Calculated properties

MgZnO₂ [I4₁/amd], -0.75% biaxial strain in the (001) plane
functional: PET-MAD-S 1.6+D3(BJ) (machine-learned potential)
volume per atom: 9.3 Å3/atom

CuSnGeTe₃ [P2₁/m]
functional: r2SCAN+rVV10
plasma frequency ωp: 2.73 eV
root-mean-square Fermi velocity: 3.91 ×10⁵ m/s
resistivity–mean free path product (ρλ): 28.5 ×10⁻¹⁶ Ω m²
minimum plasma frequency: 2.25 eV
maximum plasma frequency: 3.20 eV
electrical resistivity times electron mean free path (ρ·λ) for transport along the best axis: 21.8 ×10⁻¹⁶ Ω m²

Hg₃Cd₃SSe₅ [P3m1]
functional: PET-OMat-S (machine-learned potential)
modulus of rigidity (Hill average): 14.96 GPa
Young's modulus (Voigt–Reuss–Hill average): 40.31 GPa
second-order elastic constant C11: 65.28 GPa
second-order elastic constant C12: 36.99 GPa
second-order elastic constant C13: 29.99 GPa
second-order elastic constant C33: 72.32 GPa

Cu₂Nb₈O₂₁ [C2/m]
functional: HSE
computed Eg^dir: 2.14 eV
computed SOC-corrected band gap: 2.09 eV
expt.: band gap = 1.65 eV (powder, UV-vis diffuse reflectance)

La₂IrSn [P2₁/m]
functional: r²SCAN
La 5d electron count per atom (filled states): 2.1
normalized first moment of the occupied La 5d projected density of states about EF: -2.09 eV
La 4f electron count per atom (filled states): 0.2
normalized first moment of the occupied La 4f projected density of states about EF: -1.67 eV
Ir 5d electron count per atom (filled states): 8.0
normalized first moment of the occupied Ir 5d projected density of states about EF: -2.47 eV

β-cristobalite SiO₂ [I4̄2d], +4.5% shear strain between [100] and [001]
functional: LDA
computed Eg^dir: 5.596 eV
expt.: unstrained SiO2 (P42/mnm): optical gap = 8.75 eV (single crystal, 290 K, optical absorption threshold)

Nb₆WMo₅ [Immm]
functional: r²SCAN
spectral width of the indefinite-permittivity range: 0.00 eV
absorptive part ε2 of the interband dielectric function averaged from 800 to 2500 nm: 31

Hf₃Pd₂Si₄ [C2/m]
functional: r²SCAN
unscreened Drude ħω_p: 3.06 eV
minimum unscreened ħω_p over polarizations: 2.80 eV
position of the lowest plasmon resonance: 18.69 eV
percentage of solar radiation absorbed by an opaque slab: 45 %
light transmittance τv of a 10 nm layer: 24 %
spectral width of the indefinite-permittivity range: 0.00 eV

PtAu₂Zn₇ [P3m1]
functional: r²SCAN
worst-axis ρ0λ: 15.1 ×10⁻¹⁶ Ω m²

fluorite-type PtIn₂, gallium atom occupying an indium lattice site (GaIn), 3.85% Ga
functional: HSE
average DOS within approximately ±0.4 eV of the Fermi level: 0.328 states/eV per atom

Pd₄AuSe [C2/c]
functional: r²SCAN
density of states at the Fermi level with spin-orbit coupling: 0.58 per eV per atom

Ba4RhSbO8 [Cmmm], holes
functional: HSE06 + spin-orbit coupling
max. power factor/τ (T = 300 K): 8.4 ×10¹⁰ W/(m K² s)
max. power factor/τ (T = 600 K): 15 ×10¹⁰ W/(m K² s)
max. power factor/τ (T = 900 K): 16 ×10¹⁰ W/(m K² s)